{"compound": "orthorhombic Sn₃GeO₈", "space_group": "Immm, no. 71", "system": "Ga incorporated on the Sn sublattice (site 2 of 2), 1/6 substitution", "method": "DFT-PBE", "lattice parameter a [Å]": 6.287, "unit-cell parameter b [Å]": 6.665, "lattice parameter c [Å]": 6.697, "average nearest-neighbor distance at the 6-coordinate dopant site [Å]": 2.028, "change in cell volume per atom [%]": -1.751}
{"compound": "monoclinic Cu₂InS₃", "space_group": "Cc, no. 9", "system": "spin-unpolarized", "method": "r2SCAN+rVV10", "volume [Å³/atom]": 19.6}
{"compound": "rhombohedral Mg₂TiGeO₆", "space_group": "R3, no. 146", "method": "DFT-r2SCAN", "remark": "doubtful: it includes the strain energy of another functional's geometry", "mixing energy relative to MgTiO₃ and MgGeO₃ in the R3̄ structure [meV per atom]": 25.54}
{"compound": "portlandite hydrated lime", "method": "a hybrid's calculation of manganese's light (HSE06 ΔSCF on r2SCAN+U's structure, scaled to measurement)", "Mn²⁺ emission energy [eV]": 1.66}
{"compound": "rhombohedral AlGaP₂", "space_group": "R3m, no. 160", "method": "PBEsol on HSE06 bands+SOC", "μ_n (directional avg., T = 300 K) [cm² V⁻¹ s⁻¹]": 309.2, "electron mobility in the ab plane at 300 K [cm² V⁻¹ s⁻¹]": 284.4, "electron mobility parallel to c at 300 K [cm² V⁻¹ s⁻¹]": 358.8, "hole mobility at 300 K averaged over x, y and z [cm² V⁻¹ s⁻¹]": 146.4, "hole drift mobility μ_p (⊥ c, T = 300 K) [cm² V⁻¹ s⁻¹]": 159.3, "μ_h (∥ c, 300 K) [cm² V⁻¹ s⁻¹]": 120.6}
{"compound": "monoclinic Nd₃(OH)₉·4H₂O", "space_group": "P2₁/m, no. 11", "method": "r2SCAN+rVV10", "volume [Å³/atom]": 8.4}
{"compound": "tetragonal Sn₂TeSe", "space_group": "P4/mmm, no. 123", "method": "DFT-PBEsol", "computed E_g [eV]": 0.00}
{"compound": "3R-CaSi2", "space_group": "R-3m", "system": "-2.4% uniaxial strain along [11-20]", "method": "DFT-PBEsol", "room-temperature resistivity [μΩ cm]": 32.9, "observed": "unstrained CaSi2 (3-layer polytype, R-3m): resistivity 33.2 μΩ cm (polycrystal, 273 K)"}